Calculated properties

Task: estimate the r2SCAN meta-GGA result for tetragonal Sr9CaSi6 (space group I4/m).
Answer: ΔE_hull 7 meV atom⁻¹, atomization energy per atom 3.38 eV atom⁻¹, electronic density of states at the Fermi level N(EF) 0.21 per eV per atom, unenhanced Sommerfeld coefficient γ 8.2 mJ/(mol K²) and ρ_calc 3.25 g/cm3

Task: estimate the r2SCAN meta-GGA result for fluorite-type PtGa2 (space group Fm-3m).
Answer: vib. entropy (50 K) 17.7 J/(mol K), vib. entropy (100 K) 47.1 J/(mol K), vib. entropy (200 K) 90.6 J/(mol K), vib. entropy (298 K) 118.8 J/(mol K), vib. entropy (600 K) 170.1 J/(mol K) and vib. entropy (1000 K) 207.9 J/(mol K)

Task: estimate the r2SCAN meta-GGA result for Ag2V3SbS6 (space group Amm2).
Answer: ΔE_hull 57 meV atom⁻¹, atomization energy per atom 4.13 eV atom⁻¹, electronic density of states at the Fermi level N(EF) 0.55 per eV per atom, unenhanced Sommerfeld coefficient γ 15.6 mJ/(mol K²), ρ_calc 5.32 g/cm3 and heat of formation with spin-orbit effects included -0.791 eV atom⁻¹

Task: estimate the r2SCAN meta-GGA result for tetragonal BaSm2PtO5 (space group P4/mbm).
Answer: vib. entropy (50 K) 22.5 J/(mol K), vib. entropy (100 K) 75.6 J/(mol K), vib. entropy (200 K) 169.2 J/(mol K), vib. entropy (298 K) 239.4 J/(mol K), vib. entropy (600 K) 381.6 J/(mol K) and vib. entropy (1000 K) 492.3 J/(mol K)

Task: estimate the r2SCAN+rVV10 result for monoclinic RbAuBr2Cl2 (space group C2/c).
Answer: vib. entropy (50 K) 60.0 J/(mol K), vib. entropy (100 K) 125.4 J/(mol K), vib. entropy (200 K) 212.4 J/(mol K), vib. entropy (298 K) 268.2 J/(mol K), vib. entropy (600 K) 370.2 J/(mol K) and vib. entropy (1000 K) 446.4 J/(mol K)

Task: estimate the PBEsol+DMFT result for rhombohedral Lu2Ru3Pt (space group R-3m).
Answer: Sommerfeld coefficient γ 10.530 mJ/(mol K²)

Task: estimate the r2SCAN meta-GGA result for orthorhombic Sc2Pt4GeSi (space group Amm2).
Answer: ΔE_hull 7 meV atom⁻¹, atomization energy per atom 6.04 eV atom⁻¹, electronic density of states at the Fermi level N(EF) 0.27 per eV per atom, unenhanced Sommerfeld coefficient γ 5.12 mJ/(mol K²), ρ_calc 12.41 g/cm3 and heat of formation with spin-orbit effects included -1.100 eV atom⁻¹

Q: What does r2SCAN+U give for monoclinic Sr2FeMoO6 (space group C2/m)?
A: The ΔE_hull is 6 meV atom⁻¹, the electronic density of states at the Fermi level N(EF) is 0.10 per eV per atom, the unenhanced Sommerfeld coefficient γ is 2.5 mJ/(mol K²) and the ρ_calc is 5.71 g/cm3.
In experiments on Sr2FeMoO6 (I4/mmm), the Sommerfeld coefficient is 11.5 mJ/(mol K²) (roughly, from 0.45 to 3 K, from the heat capacity, on a polycrystal). In experiments on Sr2FeMoO6 (double perovskite, P4/mmm), the density is 5714 kg/m³.

Q: What does r2SCAN+U, quasi-harmonic to first order, at constant pressure, with the electrons' part, if any give for tetragonal FeCrTeO6 (space group P42nm)?
A: The Cp(300 K) from r2SCAN+U is 162.0 J/(mol K).

Task: estimate the r2SCAN meta-GGA result for orthorhombic Sc2SiP (space group Cmcm).
Answer: ΔE_hull 16 meV atom⁻¹, atomization energy per atom 5.29 eV atom⁻¹, electronic density of states at the Fermi level N(EF) 0.31 per eV per atom, unenhanced Sommerfeld coefficient γ 2.92 mJ/(mol K²) and ρ_calc 3.33 g/cm3

Q: What does r2SCAN meta-GGA give for tetragonal UCoP2 (space group P4/nmm)?
A: The ΔE_hull is 75 meV atom⁻¹, the atomization energy per atom is 5.12 eV atom⁻¹, the electronic density of states at the Fermi level N(EF) is 0.60 per eV per atom, the unenhanced Sommerfeld coefficient γ is 5.64 mJ/(mol K²), the ρ_calc is 9.26 g/cm3 and the heat of formation with spin-orbit effects included is -0.887 eV atom⁻¹.

Q: What does r2SCAN+rVV10 give for amorphous Si46Ge29Al13B12 oxide (remark: a learned potential made the glass)?
A: The phonon entropy at room temperature is 1.90 k_B per atom and the zero-point energy per atom is 97.9 meV atom⁻¹.